Simulation summary

LaGaSe2 (space group Pm) was studied in r²SCAN+rVV10 and r²SCAN, where its largest shear thickness coupling k2 equals 3.3 %, its largest clamped film e31f equals 0.77 C/m² and its largest harvesting figure equals 3.7 GPa.
Within HSE06 with spin–orbit coupling, electrons in AgScSeS (space group R3m) is found to have a Seebeck coefficient at 300 K (doping 1e+18 per cm³) of -597 μV/K, a Seebeck coefficient at 300 K (doping 1e+19 per cm³) of -399 μV/K, a Seebeck coefficient at 300 K (doping 1e+20 per cm³) of -207 μV/K and a Seebeck coefficient at 300 K (doping 1e+21 per cm³) of -61 μV/K.
La3IrPd (space group P-1) was studied in r2SCAN, where its volume equals 29.4 Å³/atom.
rock salt barium oxide was studied in r²SCAN+rVV10, where its energy above hull equals 0.0 meV/atom, its cohesive energy equals 5.37 eV/atom and its density equals 6.06 g/cm³. Measurements on BaO (Fm-3m) find a cohesive energy of 241 kcal/mol (298 K) and a density of 5.992 g/cm³ (cubic, single crystal, 298 K).
Free holes in Cu2ZrTe3 (space group C2/m) was studied in r²SCAN with spin–orbit coupling (remark: The undoped crystal's own electrons and holes change the coefficient by 10 μV/K or more up to 10¹⁹ per cm³ at 300 K, up to 10²⁰ at 600 K and up to 10²⁰ at 900 K, and the second set's often at heavier doping and lower temperature too. Those values, of which some even have their sign reversed, hang on the overlap, and on giving electrons and holes the same relaxation time. r2SCAN can close a real gap. HSE06 gives these bands a gap of 0.19 eV), where its highest power factor over relaxation time (300 K) equals 2.4 ×10¹⁰ W/(m K² s), its highest power factor over relaxation time (600 K) equals 7.2 ×10¹⁰ W/(m K² s) and its highest power factor over relaxation time (900 K) equals 14 ×10¹⁰ W/(m K² s).
ScW2Al4 (space group I4/mmm) was studied in r2SCAN, where its density equals 7.49 g/cm³, its energy above competing phases equals 18 meV/atom, its cohesive energy equals 5.20 eV/atom and its states at Fermi level equals 0.41 per eV per atom.
AgZn2InTe4 (space group I-42m) was studied in r²SCAN+rVV10, where its energy of formation equals -0.42 eV/atom.
Within RPBE, LaIn3 (space group Pm-3m) is found to have a longitudinal speed of sound of 3.31 km/s, a transverse speed of sound of 1.85 km/s and a Debye temperature of 201 K. In the lab, it shows a Debye temperature of 194 K (calorimetric, specific heat at 1.5-4.2 K).
Within HSE06, ordered In0.25Al0.75As (space group Amm2) is found to have a calculated smallest direct gap of 1.962 eV.
Within HSE06, aluminum monoxycarbide (space group P-4m2) (remark: doubtful: it includes the strain energy of another functional's geometry) is found to have an energy relative to the R-3m structure of 20.86 meV/atom.
KMgAs (space group P4/nmm) was studied in r²SCAN+rVV10, where its isochoric specific heat at 298 K equals 0.510 J/(g K).
PbZn2GeO6 (space group R3) was studied in HSE06, where its calculated band gap equals 2.39 eV.
Within r2SCAN, CoZr2S4 (space group Cm) is found to have an other spins edge below the valence band top of 0.20 eV and an other spins edge above the conduction band bottom of 0.13 eV.
Ca3S2Te (space group P-3m1) was studied in r2SCAN, where its lowest optical phonon at the zone centre (negative if imaginary) equals 96.12 cm⁻¹, its mean lattice thermal conductivity at 300 K equals 6.031 W/(m K), its lattice thermal conductivity across the c axis at 300 K equals 6.439 W/(m K), its lattice thermal conductivity along the c axis at 300 K equals 5.213 W/(m K) and its mean lattice thermal conductivity at 300 K with a single isotope of each element equals 6.228 W/(m K).
Within PET-OMat-S (machine-learned potential), Sc2MoGa5 (space group I4mm) is found to have a lowest optical phonon at the zone centre (negative if imaginary) of 58.08 cm⁻¹.
Ag3MoO3F3 (space group R3) was studied in r2SCAN, where its density equals 6.28 g/cm³, its energy above competing phases equals -23 meV/atom and its cohesive energy equals 4.12 eV/atom.